First-principles data

Crystal; Symmetry; System; experimental value; Method; Remark; Result
Cd₂P₂Se₆; R3̄; at a temperature of 300 K; -; r²SCAN+rVV10; -; "lattice heat conductivity 1.3 W/(m·K); lattice thermal conductivity without isotope scattering 1.3 W/(m·K); phonon thermal conductivity for a grain size of 100 nm 0.98 W/(m·K); thermal diffusivity due to phonons 0.84 mm²/s; constant-volume heat capacity 1.54 MJ/(m³ K); heat-capacity-weighted relative anharmonic linewidth (% of phonon frequency) 3.3"
PtGeSe; P21/c; -; -; r2SCAN; -; "reflectivity (450 nm) 51 %; reflectivity (550 nm) 51 %; reflectivity (633 nm) 51 %; reflectivity (650 nm) 50 %"
BaMg4Al; Pmma; -; -; r2SCAN; -; formation enthalpy -0.07 eV per atom
Bi₂NiHf₆; P6̄2m; -; -; r2SCAN; -; DOS at E_F 0.56 per eV per atom
Al₂Pt₂Y; I4/mmm; -; -; r2SCAN; -; "reflectivity (450 nm) 44 %; reflectivity (550 nm) 65 %; reflectivity (633 nm) 72 %; reflectivity (650 nm) 72 %"
MoMgSr₂O₆; I4/m; Mg-on-Mo antisite defect (Mg_{Mo}), at the allowed chemical potentials that minimize its formation energy; -; r²SCAN with HSE06 band edges; -; "energy of formation for net charge -3 with the electron chemical potential at the VBM 9.81 eV; energy of formation for net charge -4 with the electron chemical potential at the VBM 11.95 eV"
ScP₃O₉; Cc; -; -; r2SCAN; signs depend on the cell's orientation; "piezoelectric modulus d11 0.5 pC/N; piezoelectric modulus d12 1.5 pC/N; piezoelectric modulus d13 0.7 pC/N; piezoelectric modulus d15 0.7 pC/N; piezoelectric modulus d24 -2.3 pC/N; piezoelectric modulus d26 -0.5 pC/N"
Mg₆BaGe₂; P4/mmm; compare: mixture; -; LDA against the same mixture relaxed again; -; formation energy with respect to competing phases (LDA) 32 meV atom⁻¹
SrHfO₃(010) [Pnma]/ZnAl₂Te₄(100) [I4̄] junction; -; -; -; r²SCAN+rVV10; -; "interfacial work of separation 0.27 J/m²; smallest cross-interface atomic separation 2.82 Å; interface dipole 0.04 eV"
AlInCu₂S₄; I4̄2m; -; -; r2SCAN; -; calculated band-gap energy 0.89 eV
BaMg₃C₄O₁₂; R32; Ni dopant on a Mg site (Ni_{Mg}); -; r²SCAN with HSE06 band edges; further charges may be stable; free-to-bound emission linewidth at 300 K (hole capture in charge state -1) 0.80 eV
zinc-blende GaP; F-43m; Zn on Ga's site next to Zn on Ga's site; -; HSE06; -; "(-1/0) acceptor level above the valence band 0.10 eV; (-1/0) acceptor level below the conduction band 2.14 eV; (-2/-1) double acceptor level above the valence band 0.38 eV; (-2/-1) double acceptor level below the conduction band 1.86 eV"
HfZnCa₂S₅; Cmc2₁; -; -; r2SCAN; -; "Pugh ratio (K/G) 1.55; longitudinal wave velocity 4.55 km s⁻¹; S-wave velocity V_S 2.68 km s⁻¹; Debye-averaged speed of sound 2.97 km s⁻¹; Debye temperature (Θ_D) 318 K; minimum lattice thermal conductivity κ_min 0.71 W/(m·K)"
rhombohedral EuOF; -; -; -; r2SCAN; -; "F 2p orbital occupancy per atom 5.5; occupied F 2p band centre relative to the VBM -4.56 eV"
SnO; Cmce; -; SnO (P4/nmm): bulk modulus 35 GPa (powder, energy-dispersive X-ray diffraction under pressure); r²SCAN+rVV10; -; "bandgap pressure coefficient α_P -145 meV/GPa; calculated ∂E_g/∂(ln V) 3.80 eV; calculated rate of change of the minimum vertical gap with the natural logarithm of volume 2.24 eV; B 26.2 GPa"
AlBa₃P₃; Cmce; -; -; r²SCAN+rVV10; -; "root mean square displacement (RMSD) of Ba along the crystallographic a axis at 298 K 0.115 Å; rms displacement u_rms of Ba along [010] at T = 298 K 0.116 Å; √⟨u_c²⟩ of Ba at 298 K 0.109 Å; root mean square displacement (RMSD) of Al along the crystallographic a axis at 298 K 0.099 Å; rms displacement u_rms of Al along [010] at T = 298 K 0.098 Å; √⟨u_c²⟩ of Al at 298 K 0.101 Å"